Task: estimate the DFT (r2SCAN) result for Cu$_8$Mg$_3$Sr [R3m, no. 160].
Answer: energy above the convex hull 51 meV atom⁻¹, cohesive energy 3.23 eV atom⁻¹, electronic density of states at the Fermi level N(E$_F$) 0.40 per eV per atom, bare electronic specific heat coefficient γ 11.3 mJ/(mol K²) and crystal density 6.05 g/cm³

Q: What does PBEsol+DMFT at 600 K with a fixed double counting give for TiNbVSn [P4/nmm] (double counting: fixed, bands: pbesol, kelvin: 600)?
A: The share of the density of states projected onto magnetic ions at the poorer gap edge in dynamical mean-field theory (0 if there is no gap or a wide band sets it) is 0.00 % and the electronic heat capacity coefficient by DMFT is 6.8 mJ/(mol K²).

Q: What does DFT (r2SCAN) give for AuSn$_4$ with 1 of 4 Au atoms replaced by Pd and 2 of 16 Sn atoms by In?
A: The volumetric change from elements to compound is -1.17 %, the formation enthalpy is -0.1335 eV/atom and the energy above the convex hull of competing phases is 0.0277 eV/atom.

Task: estimate the DFT (r2SCAN) result for orthorhombic O$_4$Pr$_2$SiTe.
Answer: lattice vibrational entropy at 50 K 18.4 J/(mol K), lattice vibrational entropy at 100 K 59.2 J/(mol K), lattice vibrational entropy at 200 K 131.2 J/(mol K), lattice vibrational entropy at 298 K 188.0 J/(mol K), lattice vibrational entropy at 600 K 307.2 J/(mol K) and lattice vibrational entropy at 1000 K 403.2 J/(mol K)

Task: estimate the DFT-PBEsol result for Ir$_9$NbTi$_2$ [P-3m1, no. 164].
Answer: mean coefficient of linear thermal expansion at T = 300 K 6.268 10⁻⁶/K, macroscopic Grüneisen parameter at 300 K 2.266, molar heat capacity at constant pressure and 300 K 291.4 J/(mol K) and entropy at 298.15 K 391.8 J/(mol K)

Q: What does PBEsol+DMFT give for CoSiSr [P4/nmm, no. 129]?
A: The Sommerfeld coefficient γ is 4.257 mJ/(mol K²).

Q: What does DFT (r2SCAN) give for SrNi2P2 [P4/nmm]?
A: The energy above the convex hull is 63 meV atom⁻¹, the cohesive energy is 4.38 eV atom⁻¹, the electronic density of states at the Fermi level N(E$_F$) is 0.65 per eV per atom, the bare electronic specific heat coefficient γ is 7.70 mJ/(mol K²) and the crystal density is 5.73 g/cm³.

Task: estimate the DFT (r2SCAN) result for TaPd4Zn5 [P4/mmm].
Answer: energy above the convex hull 45 meV atom⁻¹, cohesive energy 3.63 eV atom⁻¹, electronic density of states at the Fermi level N(E$_F$) 0.30 per eV per atom, bare electronic specific heat coefficient γ 7.2 mJ/(mol K²), crystal density 10.85 g/cm³ and formation energy with SOC -0.457 eV atom⁻¹

Q: What does r²SCAN+rVV10, harmonic, at constant volume give for Sb$_2$Tb$_3$Te [C2/c, no. 15]?
A: The C$_v$ (r2SCAN, harmonic, T = 298 K) is 145.8 J/(mol K).

Task: estimate the DFT (r2SCAN) result for Mg$_5$Zn$_6$Zr [Cmmm, no. 65].
Answer: energy above the convex hull 66 meV atom⁻¹, cohesive energy 2.05 eV atom⁻¹, electronic density of states at the Fermi level N(E$_F$) 0.33 per eV per atom, bare electronic specific heat coefficient γ 9.2 mJ/(mol K²) and crystal density 4.79 g/cm³

Task: estimate the DFT (r2SCAN) result for B$_2$CuNi$_5$ [Immm, no. 71].
Answer: energy above the convex hull 86 meV atom⁻¹, cohesive energy 5.09 eV atom⁻¹, electronic density of states at the Fermi level N(E$_F$) 0.40 per eV per atom, bare electronic specific heat coefficient γ 7.52 mJ/(mol K²) and crystal density 8.07 g/cm³

Q: What does PBEsol+DMFT give for FeGe [Pm-3m]?
A: The Sommerfeld coefficient γ is 1.180 mJ/(mol K²).
In the lab, FeGe (P213) shows a Sommerfeld coefficient of 10.6 mJ/(mol K²) (at low temperatures, from the heat capacity, on single crystals).

Task: estimate the DFT (r2SCAN) result for VCuZnAl [P4mm].
Answer: cohesive energy 3.61 eV atom⁻¹, electronic density of states at the Fermi level N(E$_F$) 0.28 per eV per atom, bare electronic specific heat coefficient γ 2.68 mJ/(mol K²) and crystal density 6.40 g/cm³

Q: What does r²SCAN+U, quasi-harmonic to first order, at constant pressure, with the electrons' part, if any give for h-indium manganite (MnInO3) [P6$_3$cm, no. 185]?
A: The heat capacity at constant pressure at 300 K (r2SCAN+U) is 98.5 J/(mol K).

Task: estimate the PBEsol+DMFT result for LaNiP$_2$Rh [I-4m2, no. 119].
Answer: Sommerfeld coefficient γ 7.985 mJ/(mol K²)

Q: What does DFT (r2SCAN) give for Pd4AuBi [C2/m]?
A: The energy above the convex hull is 27 meV atom⁻¹, the cohesive energy is 3.86 eV atom⁻¹, the electronic density of states at the Fermi level N(E$_F$) is 0.44 per eV per atom, the bare electronic specific heat coefficient γ is 6.18 mJ/(mol K²), the crystal density is 13.61 g/cm³ and the formation energy with SOC is -0.139 eV atom⁻¹.

Task: estimate the DFT (r2SCAN) result for Mo$_3$RuV$_6$ [P2$_1$/m, no. 11].
Answer: energy above the convex hull 14 meV atom⁻¹, cohesive energy 5.33 eV atom⁻¹, electronic density of states at the Fermi level N(E$_F$) 0.61 per eV per atom, bare electronic specific heat coefficient γ 14.5 mJ/(mol K²) and crystal density 8.32 g/cm³

Q: What does DFT-PBEsol give for ordered In$_{0.5}$Ga$_{0.5}$Sb [P3m1, no. 156]?
A: The softest optical mode frequency at q = 0 (negative if unstable) is 31.72 1/cm, the mean coefficient of linear thermal expansion at T = 300 K is 5.261 10⁻⁶/K, the CTE perpendicular to c at 300 K is 5.066 10⁻⁶/K, the linear thermal expansivity along c at 300 K is 5.652 10⁻⁶/K, the macroscopic Grüneisen parameter at 300 K is 0.573 and the molar heat capacity at constant pressure and 300 K is 48.18 J/(mol K).

Task: estimate the r²SCAN+rVV10 result for CrRuSb$_6$ [C2/m, no. 12].
Answer: energy above the convex hull 55 meV atom⁻¹, cohesive energy 3.49 eV atom⁻¹, electronic density of states at the Fermi level N(E$_F$) 0.53 per eV per atom, bare electronic specific heat coefficient γ 9.92 mJ/(mol K²), crystal density 7.07 g/cm³ and formation energy with SOC -0.092 eV atom⁻¹

Task: estimate the DFT (r2SCAN) result for Au$_6$InMn [P4/mmm, no. 123].
Answer: energy above the convex hull 39 meV atom⁻¹, cohesive energy 3.43 eV atom⁻¹, electronic density of states at the Fermi level N(E$_F$) 0.35 per eV per atom, bare electronic specific heat coefficient γ 6.64 mJ/(mol K²), crystal density 15.79 g/cm³ and formation energy with SOC -0.161 eV atom⁻¹

Q: What does r²SCAN+U, quasi-harmonic to first order, at constant pressure, with the electrons' part, if any give for INi$_2$O$_6$ [C2, no. 5]?
A: The heat capacity at constant pressure at 300 K (r2SCAN+U) is 164.7 J/(mol K).

Q: What does DFT (r2SCAN) give for Ag$_2$GeS$_2$Se$_2$Sr [C2, no. 5]?
A: The heat capacity at constant volume (50 K) is 88.8 J/(mol K), the heat capacity at constant volume (100 K) is 140.0 J/(mol K), the heat capacity at constant volume (200 K) is 177.6 J/(mol K), the heat capacity at constant volume (298 K) is 188.8 J/(mol K), the heat capacity at constant volume (600 K) is 196.8 J/(mol K) and the heat capacity at constant volume (1000 K) is 198.4 J/(mol K).

Q: What does PET-OMAD-S (machine-learned potential) give for zirconium ditelluride (ZrTe2) [P2$_1$/m, no. 11]?
A: The softest optical mode frequency at q = 0 (negative if unstable) is 58.30 1/cm, the mean coefficient of linear thermal expansion at T = 300 K is 11.84 10⁻⁶/K, the macroscopic Grüneisen parameter at 300 K is 1.358, the molar heat capacity at constant pressure and 300 K is 73.47 J/(mol K) and the entropy at 298.15 K is 122.67 J/(mol K).
Experimentally, ZrTe2 (P-3m1) has a heat capacity of 74.1 J/(mol K) (298.15 K, low-temperature calorimetry) and a standard entropy of 124.2 J/(mol K) (298.15 K, low-temperature calorimetry).

Q: What does DFT (r2SCAN) give for Gd$_3$InN [Pm-3m, no. 221]?
A: The heat capacity at constant volume (50 K) is 54.0 J/(mol K), the heat capacity at constant volume (100 K) is 88.0 J/(mol K), the heat capacity at constant volume (200 K) is 110.5 J/(mol K), the heat capacity at constant volume (298 K) is 117.5 J/(mol K), the heat capacity at constant volume (600 K) is 123.0 J/(mol K) and the heat capacity at constant volume (1000 K) is 124.0 J/(mol K).